Simulation summary

Crystal & Symmetry & System & experimental value & Method & Remark & Result \\
\hline
Cs2CeO3 & Cmc21 & - & - & r2SCAN & - & C44 19.8 GPa; C55 6.6 GPa; C66 9.9 GPa \\
Ti2GeSi3 & C2221 & - & - & r2SCAN & - & Eliashberg coupling constant λ 0.33; percentage of the electron-phonon coupling constant λ from the three lowest branches 11 %; superconducting transition temperature 0.00 K; superconducting Tc from anisotropic theory 0.00 K; Sommerfeld constant γ including the electron-phonon factor (1 + λ) 6.9 mJ/(K² mol of formula units); sum of the spin-up and spin-down DOS at the Fermi energy 0.37 per eV per atom \\
monoclinic BaSr$_3$Ir$_2$ & C2/m & - & - & r2SCAN+rVV10 & - & main component V$_{zz}$ of the EFG tensor at Ba -9.20 ×10²¹ V/m²; Ba NQCC (absolute value) 52.5 MHz; highest zero-field quadrupole resonance frequency of the Ba nuclei 26.9 MHz \\
orthorhombic TcI$_2$F$_2$ & Immm & - & - & r2SCAN+rVV10 & - & E$_{form}$ -1.25 eV/atom \\
rhombohedral CuGePSe & R3m & - & - & HSE06 & - & computed energy gap 0.00 eV \\
rhombohedral Rh$_4$AsP & R$\bar{3}$m & - & - & r2SCAN & - & electron occupation of the 3p subshell per phosphorus atom 3.3; P 3p-band center vs. E$_F$ (occupied states) -5.65 eV \\
orthorhombic MnThSe$_3$ & Cmcm & - & - & r2SCAN & - & bulk-to-shear modulus ratio 2.11; longitudinal wave speed c$_L$ 4.02 km/s; v$_t$ 2.17 km/s; average elastic wave velocity v$_m$ 2.42 km/s; Debye temp. 249 K; amorphous limit of the lattice thermal conductivity 0.55 W/m·K \\
Rh(001) in contact with fluorite-type CaF$_2$(111) & - & - & - & r2SCAN+rVV10 & this method failed a lab check: a work of adhesion's change between two substrates & interfacial work of separation 0.57 J/m²; W$_{ad}$ (capped at 2γ_metal) 0.57 J/m²; contact angle (CA) 144 degrees \\
monoclinic LaY$_2$PuS$_4$ & P2/m & - & - & r2SCAN & - & main component V$_{zz}$ of the EFG tensor at La 1.66 ×10²¹ V/m²; η of the EFG at La 0.78; La NQCC (absolute value) 8.28 MHz; highest zero-field quadrupole resonance frequency of the La nuclei 1.66 MHz \\
rhombohedral EuTi(BO$_3$)$_2$ & R$\bar{3}$ & - & - & r2SCAN & - & opposite-spin valence band edge below the VBM 3.54 eV; onset of opposite-spin states above the bottom of the conduction band 0.31 eV \\
SrPd2AsP & I4/mmm & - & - & r2SCAN & - & G-modulus 36.2 GPa; Young's modulus 96.4 GPa; negative ratio of transverse to axial strain 0.33; volumetric mass density 7.03 g/cm³; bulk modulus of elasticity 96.3 GPa; A$_U$ 0.15 \\
cubic Cu$_3$N & - & +2.25% biaxial strain in the (001) plane & Cu3N (cubic anti-ReO3, Pm-3m): highest zone-centre phonon 629.1 cm⁻¹ (film, FTIR reflectivity and transmissivity) & r2SCAN & without LO-TO splitting & top zone-centre optical mode 711 cm⁻¹ \\
monoclinic SrBi$_2$O$_4$(100) with a cubic TiW(110) [bcc (110)] overlayer & - & - & - & r2SCAN+rVV10 with HSE06 band edges & this method failed a lab check: a barrier's change between two metals on one substrate & n-type SBH 0.10 eV; p-type SBH 3.43 eV \\
beta′-NbRu & - & - & - & r2SCAN & has imaginary modes; without LO-TO splitting & top zone-centre optical mode 154 cm⁻¹ \\
triclinic LaBe$_2$B$_3$O$_8$ & P1 & - & - & r2SCAN+rVV10 & - & computed E$_g$^dir 5.33 eV \\
Zr3B2 & P4/mbm & - & - & OFR2 & - & E$_{form}$ -0.49 eV/atom \\